Calculated properties

r2SCAN+rVV10 shifted to the HSE06 gap predicts that Na2CaCeSe4 [P2/m] has a refractive index at 589 nm at 40° to the c axis of 2.55, a n (E ∥ b, λ = 589 nm) of 2.94 and a refractive index for 589 nm light polarised at an angle of 21° to the a-axis of 2.96.
r2SCAN+rVV10 gives Cs2LaBiS4 [P2/m, #10] an effective electron mass in the b direction of 0.20 m_e, an effective electron mass at 16° to the [101] direction of 0.71 m_e and an effective electron mass at 8° to the [10−1] direction of 1.7 m_e.
r2SCAN+rVV10 predicts that AgInSeS [Cc] has a vibrational contribution to the free energy at 50 K of 26 meV per atom, a vibrational contribution to the free energy at 100 K of 19 meV per atom, a vibrational contribution to the free energy at 200 K of -8 meV per atom, a vibrational contribution to the free energy at 298 K of -45 meV per atom, a vibrational contribution to the free energy at 600 K of -204 meV per atom and a vibrational contribution to the free energy at 1000 K of -472 meV per atom.
r2SCAN meta-GGA predicts that inverse spinel magnesium gallium oxide [Imma, #74] (temp. 300 K) has a κ_ph ∥ a of 32 W/m-K, a lattice thermal conductivity along [010] of 29 W/m-K and a c-axis phonon thermal conductivity k_ph of 28 W/m-K. As measured, MgGa2O4 (spinel, Fd-3m) has a thermal conductivity of 16.26 W/(m K) (single crystal, 298 K).
r2SCAN meta-GGA predicts that a random solid solution of V3Ge0.75Ga0.25 [Pm-3n, #223] has a formation energy per atom of -0.35 eV/atom.
PBEsol+DMFT gives ZrV3S5Te3 [P3m1, #156] a maximum long-time d-shell magnetic moment in the paramagnetic phase of 0.665 μ_B, a largest instantaneous d-electron local moment of 1.941 μ_B and an effective mass enhancement of 1.556.
Stillinger-Weber (force field) predicts that zinc-blende GaN [F-43m] (-2% biaxial strain in the (110) plane) has a volume of 11.2 Å3/atom. In the lab, unstrained GaN (P63mc) shows a volume of 11.52 Å³/atom (diffraction).
HSE06 hybrid DFT predicts that a substitutional manganese impurity at the magnesium site (MnMg) in MgLaAu4Zn2 [R-3m, #166] (1 of 4 replaced) has an energy of substitution of 0.47 eV.
r2SCAN meta-GGA gives NaLaPd2In4 [Amm2, #38] a real relative permittivity (n² − k²) at 633 nm of -2.4 and an ε″(633 nm) of 17.
HSE06 hybrid DFT gives CsKMgBr4 [P21/m, #11] a calculated lowest direct bandgap of 5.40 eV and a calculated band gap including spin-orbit coupling of 5.34 eV.
r2SCAN+rVV10 gives PdGaF7 [P21/c, #14] a ρ of 4.91 g/cm³, an E_hull (compound itself excluded from the hull) of 26 meV per atom and a crystal binding energy relative to isolated atoms of 3.58 eV/atom.
r2SCAN+SOC gives CB electrons in chalcopyrite InAlAs2 a Seebeck coefficient α for a doping density of 1e+18/cm³ at 300 K of -191 μV/K, a Seebeck coefficient α for a doping density of 1e+19/cm³ at 300 K of -61 μV/K and a Seebeck coefficient α for a doping density of 1e+20/cm³ at 300 K of -56 μV/K.
r2SCAN+rVV10 predicts that Na3Tl3GeI8 [R-3m, #166] has a largest phonon frequency in the Brillouin zone of 170 cm^-1, a highest zone-center longitudinal optical phonon frequency of 170 cm^-1, a mean phonon frequency of 74 cm^-1, a Debye temperature from the mean lattice vibrational frequency of 141 K, a largest phonon band gap of 13 cm^-1 and a vibrational zero-point energy of 13.7 meV per atom.
PET-OMat-S (machine-learned potential) predicts that Y4Au3Li [P4/mmm, #123] ((001) plane strained biaxially by -2.4%) has a lowest optical phonon frequency at Γ (imaginary shown as negative) of 36.01 cm^-1.
PET-OMAD-S (machine-learned potential) predicts that Cd4SnGe3As8 [I-4m2, #119] has a G_Hill of 23.00 GPa, a Young's modulus (Voigt–Reuss–Hill average) of 60.76 GPa, a highest Γ-point phonon frequency of the simulation cell of 252.9 cm^-1, an alloy formation enthalpy from the P-4m2 parent compounds CdGeAs2 and CdSnAs2 of 3.598 meV per atom, a Poisson's ratio (Voigt–Reuss–Hill average) of 0.321 and a longitudinal wave speed c_L in a polycrystal of 3.963 km s⁻¹.
r2SCAN meta-GGA gives the LaOs2/Si(110) interface an interface energy of -1.12 J/m².
r2SCAN+rVV10 gives inverse perovskite Ti3AlN(100) on top of B1 LiF(100) a shortest interatomic distance across the interface of 2.07 angstrom and a potential step due to the interface dipole of 2.00 eV.
r2SCAN meta-GGA predicts that Ba2AcRhO6 [C2/m, #12] has an actinium electric field gradient (V_zz) of -13.4 ×10²¹ V/m² and an Ac quadrupolar asymmetry parameter η_Q of 0.24.
DFT (PBEsol) predicts that PtPdCoNi [Imma, #74] has a formation energy per atom of -0.01 eV/atom.
AMSET without the carriers' screening of phonons (r2SCAN's bands fitted to HSE06's, with spin-orbit coupling) predicts that CsKSn2Sb2 [P3m1] (temperature: 300, bands: hse06, carriers: electrons, doping: 19) has a Seebeck coefficient calculated with AMSET at 300 K and an electron concentration of 10¹⁹ cm⁻³ of -111 μV/K, an AMSET power factor at 300 K and optimal electron doping of 17.1 μW/(cm K²), a maximum n-type power factor along the best axis at 300 K (AMSET) of 21.9 μW/(cm K²), an AMSET peak σS² along the most favourable axis divided by σS² along the least favourable axis at equal n-type doping and 300 K of 2.5 and a peak n-type ZT at 300 K with an assumed lattice thermal conductivity of 0.22.
r2SCAN meta-GGA predicts that SrCa2Ge6 [P6/mmm, #191] has a calculated electronic band gap of 0.00 eV.
DSH predicts that C8H6N2S6 [P21/c, #14] (pressurized to 0.5 GPa) has a calculated electronic band gap of 1.54 eV.
r2SCAN+rVV10 gives Sr6PdPt [Amm2, #38] a density of electronic states at ε_F of 0.44 per eV per atom.
r2SCAN meta-GGA predicts that MgZnTe2 [P3m1] (remark: signs depend on the cell's orientation) has a NLO coefficient d33 of 25.3 pm/V, a NLO coefficient d22 of -17.6 pm/V and a NLO coefficient d31 of -12.0 pm/V.